First-principles data

## Na3Mn2SbO6 (space group No. 12), 300 K
r²SCAN+U results
grain-interior phonon thermal conductivity parallel to a at 100 nm grain size: 4.4 W m-1 K-1
single-grain lattice thermal conductivity κ_l (b axis, 100 nm grain): 4.1 W m-1 K-1
lattice contribution to the thermal conductivity along c within one grain of size 100 nm: 3.1 W m-1 K-1

## C5H9BCl3CuNO3 (space group No. 9)
r²SCAN+rVV10 results
ΔE_hull: 155 meV/atom
E_coh per atom: 4.46 eV atom⁻¹
calculated density: 2.05 g/cm³

## (101) BaIn2Te4 surface (space group No. 125), 5.4 Å slab
LDA results
calculated energy band gap: 1.46 eV

## AgPdIrF6 (space group No. 102)
r²SCAN results
effective hole mass parallel to the ab plane: 12 mₑ
effective mass of holes in the c direction: 6.2 mₑ

## Sr2TcO4 (space group No. 139)
r²SCAN results
magnetic moment per atom: 0.00 μ_B/atom

## ZnSe, Ag migration by the interstitial mechanism, zinc-blende, charge +1
r²SCAN results
remark: this method missed its lab check
migration energy for three-dimensional diffusion: 0.32 eV

## Ba3ThSe7 (space group No. 44)
r²SCAN+rVV10 results
remark: without LO-TO splitting
highest optical phonon frequency at Γ: 273 cm^-1

## bilayer TiNBr
r²SCAN+rVV10 results
remark: this method failed a lab check: normal stiffness
out-of-plane interlayer stiffness: 43.1 GPa/nm

## InS (space group R-3m)
HSE06 results
calculated monolayer energy gap: 2.68 eV

## 4H-SiC, Si-Ga pair (Si(C)–Ga(Si))
HSE06 results
remark: Ga_Si–Si_C can rearrange into a lower defect; shallow levels aren't counted
lowest stable charge state q_min: -1 e

## Zr8C3N4O (space group No. 166), Si substituting for C (Si(C)), on 1 of 6 sublattice sites
PET-OMat-S (machine-learned potential) results
substitution energy E_sub: 3.24 eV

## zircon-type NdVO4
r²SCANh results
remark: 4f levels left out
calculated direct band gap: 4.29 eV
expt.: optical gap 3.72 eV (at room temperature, by reflectance and optical absorption, on a single crystal)

## Sc4Co2Rh (space group R-3m)
r²SCAN results
plasma frequency: 2.22 eV
root-mean-square Fermi velocity: 3.22 ×10⁵ m/s
ρ_0λ product: 35.0 ×10⁻¹⁶ Ω m²
min. plasma freq.: 2.18 eV
largest principal value of ω_p: 2.31 eV
resistivity × MFP along the best axis: 34.4 ×10⁻¹⁶ Ω m²

## Ag2BeSnS4 (space group I-42m), 119Sn Mössbauer spectrum
r²SCAN results
Sn IS vs. CaSnO3 or SnO2: 1.43 mm/s
quadrupole splitting ΔE_Q of Sn: -0.47 mm/s
Sn-site V_zz: 5.68 ×10²¹ V/m²
quadrupole asymmetry parameter for tin: 0.00

## C14 Laves phase ZrTc2, spin-orbit: if heavy
linear response in r²SCAN results
EPC constant λ: 1.19

## AsPS4 (space group No. 2)
HSE06 results
calculated energy band gap: 3.11 eV

## SrHfS3 (space group No. 12)
r²SCAN+SOC results
valence-band spin-splitting energy: 0.00 meV
valence-band linear Rashba/Dresselhaus spin-splitting coefficient: 0.00 eV Å
conduction-band spin splitting: 0.00 meV
spin-splitting coefficient α_CB: 0.00 eV Å

## NaFeTiS4 (space group Cm), at 2.5 GPa
HSE06 results
atomic volume: 18.5 Å^3/atom

## Ga2TeS2 (space group No. 9), electron self-trapping
r²SCAN+rVV10 results
remark: no self-trapped carrier was found
self-trapping energy E_ST: 0.00 eV

## rock-salt YbS (space group Fm-3m)
HSE06+D3 results
atomic volume: 21.9 Å^3/atom
expt.: volume 22.87 Å³/atom (diffraction)

## Cu3PSe3S (space group No. 8), electron transport
HSE06+SOC results
thermoelectric power at 300 K and a carrier density of 1e+18 cm⁻³: -396 μV K⁻¹
thermoelectric power at 300 K and a carrier density of 1e+19 cm⁻³: -211 μV K⁻¹
thermoelectric power at 300 K and a carrier density of 1e+20 cm⁻³: -94 μV K⁻¹
thermoelectric power at 300 K and a carrier density of 1e+21 cm⁻³: -35 μV K⁻¹

## BaAuNpO6 (space group No. 5)
r²SCAN shifted to the HSE06 gap results
calculated optical absorption onset relative to E_g: 0.13 eV
direct absorption onset at α = 10 μm⁻¹: 3.20 eV
direct optical absorption coefficient α at λ = 589 nm: 0.00 per μm
ideal solar conversion efficiency of a 0.5 micron thick PV cell without phonon-assisted absorption: 8.9 %

## amorphous 56.2In2O3–34.4ZnO–9.4WO3 (mol%)
r²SCAN+rVV10 results
remark: a learned potential made the glass
mass density (ρ): 6.708 g/cm³
elastic modulus (E): 98.858 GPa
cation coordination number (mean): 5.293
average bond length d_avg: 2.112 angstrom
ΔE_form: -1.777 eV atom⁻¹

## SrZrO3 (space group No. 148)
r²SCAN results
magnetic moment per atom: 0.00 μ_B/atom